DFT results

LuNiGa4 [Cmcm] (wavelength: 633, thickness: 10) was studied in PBEsol, for the best-conducting or the mean polarisation, where its lowest plasmon energy for the electric field along the most conductive direction or averaged over directions equals 14.31 eV.
Fe6Co9Cu [P4/mmm] was studied in DFT (r2SCAN), where its net magnetic moment μ equals 2.10 μB/atom.
TiZr2N3 [P-3m1] was studied in DFT-PBEsol, where its crystallographic density Dx equals 6.870 g cm⁻³, its average nearest-neighbor distance equals 2.206 Å, its unit-cell parameter a equals 3.147 Å, its lattice parameter c equals 7.675 Å and its mean distance between the titanium site and the 6 closest atoms equals 2.159 Å.
orthorhombic zinc silicon nitride (+1.5% strain along [100], no Poisson relaxation) was studied in optB88-vdW, where its calculated bandgap equals 3.43 eV.
Al2AsSb [P-4m2] ((001) in-plane biaxial strain of +1%) was studied in DFT-PBE, where its frequency of the lowest Γ-point optical mode (negative values denote imaginary frequencies) equals 82.55 cm-1.
Within PET-OMat-S (machine-learned potential), lead metaantimonate [P-31m] (at a pressure of 3 GPa) is found to have a mean atomic volume of 14.8 Å³ per atom. As measured, PbSb2O6 (P-31m) at ambient pressure has a volume of 14.54 Å³/atom (diffraction).
Within DFT (r2SCAN), full-Heusler LiPd2Ge is found to have a density of states within about 0.2 eV of the Fermi energy of 0.416 states/eV per atom and a mean carrier speed at the Fermi energy of 7.746 10⁵ m/s.
Within DFT (r2SCAN), ThCr2Si2-type LaCo2P2 (remark: the magnetic order is undecided) is found to have a maximum on-site magnetic moment of 0.70 μB, a saturation magnetization of 0.00 T, a Fermi-level spin polarization magnitude of 0.0 % and a magnetic energy difference ΔE = E_other − EFM (lowest-energy other order) of -1 meV per magnetic atom. Measurements on it find an ordered moment of 0.4 μB (tetragonal, for Co) and a saturation moment per atom of 0.16 μB.
Within MACE-MPA-0 (machine-learned potential), copper [Fm-3m] (-2.4% biaxial strain in (001), no Poisson relaxation) is found to have a strain energy of 12.59 meV atom⁻¹ and an average of the two in-plane principal stresses (tension taken as positive) of -7.398 GPa.
hafnium tin carbide MAX phase was studied in DFT-PBEsol, where its formation energy from the elements equals -0.84 eV per atom.
Within hybrid DFT (HSE06), Cs2IrH5 [P4/mmm] is found to have a calculated minimum direct band gap of 2.17 eV.
Within hybrid DFT (HSE06), hexagonal trisodium bismuthide [P6_3/mmc] is found to have a calculated bandgap of 0.22 eV. In the lab, Na3Bi (bilayer (two triple layers), (001) oriented, P63/mmc) shows a band gap of 0.41 eV (few layers, film, 2 layers, 5 K, scanning tunnelling spectroscopy).